Computed values

rubidium lithium silver fluoride Rb$_{2}$LiAg$_{3}$F$_{12}$ (R$\bar{3}$) by r²SCAN+SOC => valence-band spin splitting 0.00 meV, valence-band spin-splitting coefficient α 0.00 eV Å, spin-orbit-induced spin splitting in the conduction band 0.00 meV, SOC-induced spin-splitting parameter α (conduction band) 0.00 eV Å
bismuth niobium oxide BiNbO$_{4}$ (I4$_{1}$/a) by DFT (PBEsol) => lowest Γ-point phonon frequency excluding acoustic modes (imaginary reported as negative) 70.95 cm^-1
RuCo5Cu2 (Immm), +4.5% shear strain between [001] and [100] by DFT-LDA => DOS near E$_{F}$ (about ±0.2 eV) 1.412 states/eV per atom, spin polarisation in the vicinity of the Fermi level -44.39 %, highest spin magnetic moment among all atomic sites 1.472 μ_B
K$_{3}$H$_{2}$Cl (P$\bar{3}$m1) by DFT (PBEsol) => total (electronic + ionic) dielectric constant 7.0
CaPdTeO$_{6}$ (P$\bar{3}$1c), hole-type charge carriers by HSE06+SOC (remark: The holes are so heavy that they may hop rather than move in bands, which the calculation assumes) => thermoelectric power (TEP) at 600 K with doping of 1e+18 per cubic centimetre 825 μV K⁻¹, thermoelectric power (TEP) at 600 K with doping of 1e+19 per cubic centimetre 626 μV K⁻¹, thermoelectric power (TEP) at 600 K with doping of 1e+20 per cubic centimetre 428 μV K⁻¹, thermoelectric power (TEP) at 600 K with doping of 1e+21 per cubic centimetre 232 μV K⁻¹
silver cadmium gallium selenide AgCd$_{2}$GaSe$_{4}$ (Pm) by r²SCAN+rVV10 => calculated energy band gap 0.00 eV; vs observed: AgCd2GaSe4 (Pmn21): band gap = 1.7 eV (293 K, optical absorption edge)
barium zinc tin oxide BaZn$_{3}$Sn$_{4}$O$_{12}$ (Im$\bar{3}$), potassium incorporated on the barium sublattice (K$_{\mathrm{Ba}}$), growth conditions giving the lowest defect formation energy by r²SCAN with HSE06 band edges => E$_{form}$ (E$_{F}$ at midgap) 0.43 eV
barium iridium phosphide BaIrP (P2$_{1}$3) by PBEsol+SOC => superconducting pairing gap 0.021 meV, λ$_{L}$ 110 nm, superconducting coherence length 2400 nm, Sommerfeld constant γ including the electron-phonon factor (1 + λ) 3.5 mJ/(K² mol of formula units), spin-summed density of states at the Fermi energy 0.36 per eV per atom, free-carrier plasma frequency 2.1 eV
Li3FeHP2O8 (P-1) by r²SCAN+U => zz component of the Fe electric-field-gradient tensor in its principal axis system 15.9 ×10²¹ V/m², EFG asymmetry (Fe) 0.27, zz component of the H electric-field-gradient tensor in its principal axis system 0.45 ×10²¹ V/m², EFG asymmetry (H) 0.91, H quadrupolar coupling magnitude 0.031 MHz, position of the highest-frequency peak in the hydrogen NQR spectrum 0.030 MHz
rhombohedral C60 polymer (C) (R$\bar{3}$m) by r²SCAN+rVV10 => ρ$_{calc}$ 2.02 g cm⁻³, energy above the convex hull of competing phases 436 meV atom⁻¹, cohesive energy 7.27 eV atom⁻¹; vs observed: C (graphite, P63/mmc): density = 2.25 g/cm³ (fibre); C (phase not stated): cohesive energy = 171.3 kcal/mol, or 7.428 eV per atom
calcium magnesium cobalt fluoride CaMgCoF$_{6}$ (P$\bar{3}$1c), temp. 300 K by r²SCAN+U => lattice thermal conductivity along the a axis 6.8 W/m-K, lattice thermal conductivity along [010] 6.8 W/m-K, lattice thermal conductivity along [001] 4.8 W/m-K
copper manganese oxide CuMnO$_{3}$ (P$\bar{1}$), start: r²SCAN by spin-polarised G₀W₀@r²SCAN (with r²SCAN+U's spin-orbit coupling added) => energy separation between spin-up and spin-down conduction band minima from single-shot GW on r2SCAN with SOC 1.00 eV, energy of the lowest unoccupied d level above the conduction band minimum (G0W0 on r2SCAN, with SOC) 0.00 eV
B$_{2}$AsP (P$\bar{4}$m2), silicon incorporated on the boron sublattice (Si$_{\mathrm{B}}$) by r²SCAN with HSE06 band edges (remark: further charges may be stable) => E(+1/0) - E$_{VBM}$ 1.73 eV, E$_{CBM}$ - E(+1/0) 0.08 eV
barium magnesium hydride BaMgH$_{4}$ (Cmcm) by DD-RSH-CAM => calculated max. energy gap near E$_{F}$ 4.102 eV, calculated electronic gap between occupied and empty levels 4.102 eV
Mg-Rh-Pd-Ga compound Mg$_{3}$RhPd$_{2}$Ga$_{3}$ (P$\bar{6}$2m) by r2SCAN meta-GGA => zz component of the Ga electric-field-gradient tensor in its principal axis system -6.42 ×10²¹ V/m², EFG asymmetry (Ga) 0.56, Ga quadrupolar coupling magnitude 26.5 MHz, position of the highest-frequency peak in the gallium NQR spectrum 13.9 MHz
amorphous Sb40As26Se34 by r²SCAN+rVV10 (remark: a learned potential made the glass; this method failed its lab check; its conductivities tend to be low) => Allen–Feldman κ at 100 K 0.164 W/m-K, Allen–Feldman κ at 150 K 0.173 W/m-K, Allen–Feldman κ at 200 K 0.177 W/m-K, Allen–Feldman κ at 250 K 0.179 W/m-K, Allen–Feldman κ at 400 K 0.181 W/m-K, Allen–Feldman κ at 500 K 0.182 W/m-K